First-principles data

r2SCAN meta-GGA gives KCaP (P63/mmc, hexagonal) a calculated E_gap of 1.4 eV.
rev-vdW-DF2 gives BN (Fmm2, orthorhombic) ((010) biaxial strain, ε = -3%) a calculated E_gap of 3.6 eV. Measurements on unstrained BN (phase not stated) find a band gap of 6.4 eV (300 K, indirect).
DD-r²SCANH with spin-orbit coupling predicts that RbAgF6 (R-3) has a calculated E_gap of 5.9 eV.
r2SCAN meta-GGA gives SrAu2Ga2 (P4/nmm, tetragonal) a calculated E_gap of 0.0 eV.
DD-RSH-CAM with spin-orbit coupling predicts that defect chalcopyrite HgGa2Te4 (I-4) has a calculated E_gap of 1.5 eV.
HSE06@PBE predicts that MgGeN2 (R-3m, rhombohedral) has a calculated E_gap of 3.6 eV. In experiments on MgGeN2 (Pna21), the band gap is 4.28 eV (film, optical transmittance).
HSE06 hybrid DFT gives BaSrZr2O6 (Fm-3m, cubic) a calculated E_gap of 4.8 eV.
TPSS predicts that NaCl-type BaO has a calculated E_gap of 2.2 eV. Measurements on it find a band gap of 4.2 eV (single crystal).
HSE06 hybrid DFT predicts that Cs2PdSb2 (I4/m, tetragonal) has a calculated E_gap of 1.1 eV.
G0W0 with spin-orbit coupling predicts that LiZn2AlS4 (I-42m, tetragonal) has a calculated E_gap of 4.7 eV.
evGW0 predicts that BaTeI (P21/c, monoclinic) has a calculated E_gap of 1.7 eV.
HSE06 hybrid DFT gives NaAsF6 (I4/m, tetragonal) a calculated E_gap of 8.2 eV.
HSE06 hybrid DFT predicts that Cs3Mg2Cl7 (I4/mmm, tetragonal) has a calculated E_gap of 5.9 eV.
HSE06 hybrid DFT gives SrThAs2 (R-3m, rhombohedral) a calculated E_gap of 0.7 eV.
DFT (PBE) predicts that double perovskite Ba2NiWO6 has a calculated E_gap of 1.6 eV. In the lab, it shows a band gap of 3.2 eV (powder, UV-visible diffuse reflectance).
r2SCAN meta-GGA gives Ru2MnGe (P4/mmm, tetragonal) a calculated E_gap of 0.0 eV.
r2SCAN meta-GGA gives LiReCo3P12 (R-3, rhombohedral) a calculated E_gap of 0.0 eV.
DFT (PBEsol) predicts that LiCuFe2Te2Se2 (P2221, orthorhombic) has a calculated E_gap of 0.0 eV.
r2SCAN meta-GGA predicts that YAlN2 (P3m1, trigonal) ((0001) biaxial strain, ε = -1.5%) has a calculated E_gap of 2.2 eV.
r2SCAN meta-GGA gives BaNbVO6 (Pc) a calculated E_gap of 2.8 eV.
DFT-LDA gives a (11-20) slab of MgCdZn3S5 (R3m, rhombohedral) (3.8 Å thick film) a calculated E_gap of 2.5 eV.
HSE06 hybrid DFT predicts that BiCd2VO6 (Cmc21, orthorhombic) has a calculated E_gap of 3.5 eV. When BiCd2VO6 (Cmc21) is measured, the band gap is 2.78 eV (powder, 295 K, diffuse reflectance).
vdW-DF-cx gives LaRu3B2 (P6/mmm) a calculated E_gap of 0.0 eV.
HSE06 hybrid DFT predicts that Rb2SnTe5 (I4/mcm, tetragonal) has a calculated E_gap of 1.1 eV.